Computed values

At the MACE-MPA-0 (machine-learned potential) level, Ru (Fm-3m) (+1% biaxial strain in the (111) plane) shows a V/N of 14.3 Å3/atom. Experiment gives unstrained Ru (P63/mmc) a volume of 13.55 Å³/atom (diffraction).
At the r²SCAN level, CaBiGaB2O7 (Cmm2) (remark: signs depend on the cell's orientation) shows a piezoelectric strain tensor component d15 of -12.8 pC/N, a piezoelectric strain tensor component d24 of 1.0 pC/N, a piezoelectric strain tensor component d31 of 1.7 pC/N, a piezoelectric strain tensor component d32 of -1.1 pC/N and a piezoelectric strain tensor component d33 of -0.8 pC/N.
According to r2SCAN+rVV10, PuScLi2Te4 (P2/m, no. 10) has a max. atomic-sphere spin moment m_s of 4.94 μB.
At the r²SCAN level, BaPtSi (P213) shows a magnetic moment per atom of 0.00 μ_B/atom.
At the r2SCAN+rVV10 level, Ga2LaP3 (Imm2, no. 44) shows a formation energy per atom of -0.88 eV/atom.
At the r²SCAN level, Zn5ZrSc2 (Amm2, no. 38) shows a reflectance at a wavelength of 450 nm of 47 %, a reflectance at a wavelength of 550 nm of 50 %, a reflectance at a wavelength of 633 nm of 55 % and a reflectance at a wavelength of 650 nm of 56 %.
According to GGA-PBEsol, AlGaNSb (R3m, no. 160) (remark: without LO-TO splitting) has a highest optical phonon frequency at Γ of 691 1/cm.
At the HSE level, PdCoHf2Ge2 (P3m1, no. 156) shows a formation energy per atom of -0.66 eV/atom.
According to r²SCAN, La2Au4Ga3Sb (P-4m2) has a reflectance at a wavelength of 450 nm of 51 %, a reflectance at a wavelength of 550 nm of 56 %, a reflectance at a wavelength of 633 nm of 55 % and a reflectance at a wavelength of 650 nm of 56 %.
According to r2SCAN with HSE06 band edges, Zr on La's site in La2(SeO3)3 (Pnma) (in the growth that favours it most) has an E_form (E_F at midgap) of 2.18 eV.
According to GGA-PBEsol, Mo_Ta (q = 0) (next to 10 Co, 3 Ni and 3 Ta) in NiCo8MoTa2 (P3m1, no. 156) (36 atoms per supercell) has a mean density of states in a window of roughly ±0.4 eV centred on E_F of 1.351 states/eV per atom, a spin polarization near E_F of -15.95 %, a total spin moment m_s of the cell of 11.68 μB and a largest local magnetic moment (spin contribution) of 1.011 μB.
At the EAM (force field) level, Mg2Pt5Cu (I4/mmm) shows a V/N of 15.2 Å3/atom.
According to r²SCAN, Au2Cu2Pd (Cmc2_1, no. 36) has a Pd 4d PDOS per atom integrated over occupied states of 9.5, a palladium 4d band centre (filled states only, Fermi level at zero) of -2.39 eV, a Cu 3d PDOS per atom integrated over occupied states of 9.8, a copper 3d band centre (filled states only, Fermi level at zero) of -2.29 eV, an Au 5d PDOS per atom integrated over occupied states of 9.7 and a gold 5d band centre (filled states only, Fermi level at zero) of -4.54 eV.
According to r²SCAN, Ir3MgLa2As4 (P-4m2, no. 115) (remark: metallic, and in good metals electrons carry most of the heat) has a bulk/shear modulus ratio of 2.87, a longitudinal wave velocity of 4.34 km s⁻¹, a transverse wave speed c_T of 2.12 km s⁻¹, an average speed of sound of 2.38 km s⁻¹, a Debye temperature (Θ_D) of 263 K and a glass limit of κ_lat of 0.66 W/(m·K).
According to r²SCAN, Pd6MoMg (P4/mmm, no. 123) has a bulk modulus K of 176 GPa.
At the r²SCAN level, BaSi2O2N2 (Cmc2_1, no. 36) shows a barrier height for polarisation switching, upper bound of 273 meV atom⁻¹, an upper bound to the double-well depth of the polar distortion of 273 meV atom⁻¹, an upper limit on the intrinsic ferroelectric switching field E_sw of 217 MV/cm and a nonpolar reference energy per atom above the polar state of 273 meV atom⁻¹.
According to HSE06 + spin-orbit coupling, electrons in Cd(C4H3N2Cl)2(SCN)2 (P-1, no. 2) has a Seebeck coefficient at 900 K and a carrier concentration of 1e+18 cm⁻³ of -742 μV K⁻¹, a Seebeck coefficient at 900 K and a carrier concentration of 1e+19 cm⁻³ of -544 μV K⁻¹, a Seebeck coefficient at 900 K and a carrier concentration of 1e+20 cm⁻³ of -346 μV K⁻¹ and a Seebeck coefficient at 900 K and a carrier concentration of 1e+21 cm⁻³ of -152 μV K⁻¹.
According to r2SCAN+U, Mn3O2F6 (Pc, no. 7) has a calculated bandgap of 0.00 eV.
According to r2SCAN + spin-orbit coupling, Ni6FeTi (P4/mmm, no. 123) has a Ti orbital moment for magnetization along the c axis of -0.007 μB and an orbital magnetic moment of titanium with spins along the a axis of -0.005 μB.
At the r2SCAN+rVV10 level, GaS (R3m) shows a root-mean-square displacement of Ga along one axis at 298 K of 0.100 Å and a root-mean-square displacement of S along one axis at 298 K of 0.098 Å.
According to r2SCAN+rVV10, C26H20B2F8N8Pd (P-1, no. 2) has a Pd 4d PDOS per atom integrated over occupied states of 8.6, a VBM-referenced center of mass of the occupied Pd 4d partial DOS of -1.93 eV, a B 2p PDOS per atom integrated over occupied states of 0.8, a VBM-referenced center of mass of the occupied B 2p partial DOS of -6.19 eV, a C 2p PDOS per atom integrated over occupied states of 2.8 and a VBM-referenced center of mass of the occupied C 2p partial DOS of -4.75 eV.
At the r²SCAN level, CuGd3GeS7 (P6_3, no. 173) (at T = 600 K) shows a lattice contribution to the thermal conductivity of 1.1 W/(m·K), an isotopically pure lattice thermal conductivity of 1.1 W/(m·K), a κ_lat (grain size 100 nm) of 0.88 W/(m·K), a phonon thermal diffusivity D_ph of 0.57 mm²/s, a volumetric specific heat at constant volume of 1.94 MJ/(m³ K) and a specific-heat-weighted anharmonic phonon linewidth in percent of frequency of 4.3.
According to r²SCAN, La2CoGe3 (P6/mmm) has an average Bader volume of La of 22.8 Å3, an average Bader volume of Co of 18.2 Å3 and an average Bader volume of Ge of 23.4 Å3.
According to r2SCAN + spin-orbit coupling, electrons in olivine-type Al2MgS4 has a Seebeck coefficient at 300 K and a carrier concentration of 1e+18 cm⁻³ of -516 μV K⁻¹, a Seebeck coefficient at 300 K and a carrier concentration of 1e+19 cm⁻³ of -319 μV K⁻¹ and a Seebeck coefficient at 300 K and a carrier concentration of 1e+20 cm⁻³ of -137 μV K⁻¹.